First-principles data

Compound & Space group & System & Method & Remark & Result & experiment \\
\hline
Sr6Bi2ON & Fm-3m, #225 & - & r2SCAN+rVV10 & - & absorption cross section per unit volume of a small sphere in water from 400 to 700 nm 5.3 μm²/μm³; absorption cross section per unit volume of a small sphere in water from 700 to 1350 nm 15 μm²/μm³ & - \\
CaLaY2Ru & P4/mmm, #123 & - & DFT (r2SCAN) & - & ε2 at 3 eV excluding the intraband (Drude) term 13; ε2 at 5 eV excluding the intraband (Drude) term 2.9 & - \\
TiNiIrZn & I-4m2, #119 & - & DFT (r2SCAN) & - & phonon energy at which the cumulative resistivity at 77 K reaches 50% of its total 12 meV & - \\
TiSnO4 & Cm & - & DFT (r2SCAN) & - & largest linear electro-optic coefficient 8.78 pm/V; (n³r)_max 108 pm/V; largest n³r divided by the dielectric constant along the field 4.58 pm/V & - \\
K2TlBiF6 & R3, #146 & - & DFT (r2SCAN) & - & effective mass of electrons 0.87 m₀ & - \\
Ag12Zn3Sn & P4/mmm, #123 & - & DFT (LDA) & - & calculated energy band gap 0.00 eV & - \\
CoNi2 & I41/amd & (001) surface, 20.7 Å film & DFT (r2SCAN) & - & magnetization M 1.15 μB per atom & - \\
Ag2(NO3)Cl & Pnma, #62 & - & DFT (r2SCAN) & - & mean atomic volume 14.9 Å^3/atom & volume = 15.18 Å³/atom (diffraction) \\
β-InSe & P63/mmc & I on Se's site, in the growth that favours it most & r2SCAN+rVV10 with HSE06 band edges & further charges may be stable & defect formation energy E^f for a mid-gap Fermi level 0.68 eV & - \\
C15H10BF2NO & P-1, #2 & - & r2SCAN+rVV10 & - & hole effective mass mh* at 4° from [100] 3.0 m₀; effective mass of holes at an angle of 12° to [011] 13 m₀ & - \\
La3PN5 & I4/mcm & - & DFT (r2SCAN) & - & d(log moment)/d(log volume) 0.83; bulk modulus under hydrostatic loading 137 GPa & - \\
Sc5HfMn4 & P4/mmm, #123 & - & optB86b-vdW+SOC & - & DOS within ~0.2 eV of EF 1.796 states/eV per atom; maximum local spin moment 3.160 μ_B; maximum absolute m_orb over all atomic sites 0.025 μ_B & - \\
K3Li2F7 & P2/m, #10 & - & DFT (r2SCAN) & - & fluorine 2p density of states at the Fermi energy per eV per fluorine atom 0.66 & - \\
Rb2(NO2)Br & Pbca, #61 & - & DD-r2SCANH with spin-orbit coupling & - & offset of the lowest direct gap above the band gap computed with DD-r²SCANH 0.00 eV & - \\
CaIn2P2 & P6_3/mmc, #194 & H_i, under the most favorable growth conditions for the defect & r2SCAN with HSE06 band edges & further charges may be stable & formation energy in the +1 charge state with the Fermi level at the valence band maximum 1.41 eV; formation energy in the -1 charge state with the Fermi level at the valence band maximum 2.33 eV & - \\
(001) Bi2O(SO4)2 surface & P-1, #2 & outermost layer O, subsurface O and O & DFT (r2SCAN) & - & calculated electronic band gap of the surface 4.01 eV & - \\